First-principles data

Crystal, Space group, Functional, Result, lab value
BaS3, P21212, HSE06, computed minimum direct band gap 2.07 eV; computed band gap with SOC 1.99 eV, "BaS3 (P-421m): optical gap = 2.6 eV (give or take 0.1, at room temperature, from a Tauc plot of transmittance, on a polycrystalline film), band gap = 2.51 eV (nanostructure, diffuse reflectance)"
tetragonal Li3BiO4, P42/mnm, GW (G0W0@r2SCAN), computed minimum direct band gap 3.44 eV; Z_VBM 0.73; Z_CBM 0.78; computed band gap with SOC 3.20 eV; computed SOC-corrected minimum direct gap 3.47 eV, -
ceria (ceric oxide), Fm-3m, HSE06, computed minimum direct band gap 3.67 eV; computed band gap with SOC 3.46 eV, "smallest direct gap = 3.27 eV (cubic fluorite, powder, UV-vis absorption), band gap = 3.19 eV"
rhombohedral Cu2(SO4)3, R-3, HSE06, computed minimum direct band gap 1.72 eV, -
hydrazine borane (BN2H7), -, HSE06, computed minimum direct band gap 7.30 eV; computed band gap with SOC 7.30 eV, -
orthorhombic CaNiCrO(PO4)2, Pnma, HSE06, computed minimum direct band gap 2.69 eV, -
griceite (lithium fluoride), -, r2SCAN0, computed minimum direct band gap 13.31 eV; ρ 2.78 g/cc; energy relative to competing phases -782 meV atom⁻¹, "band gap = 13.6 eV (direct), density = 2.6 g/cm³ (rock-salt)"
α-tetraphosphorus trisulfide, Pnma, HSE06+D3, computed minimum direct band gap 3.23 eV, -
monoclinic RbCrI3, C2/c, HSE06, computed minimum direct band gap 2.42 eV; computed band gap with SOC 2.30 eV, -
orthorhombic CsY2Ag3S5, Cmcm, HSE06, computed minimum direct band gap 2.59 eV; computed band gap with SOC 2.59 eV, -
Ca2SBr2, R-3m, HSE06, computed minimum direct band gap 5.37 eV; computed band gap with SOC 4.53 eV, -
orthorhombic TiSbSe3, Pnma, HSE06, computed minimum direct band gap 0.92 eV, -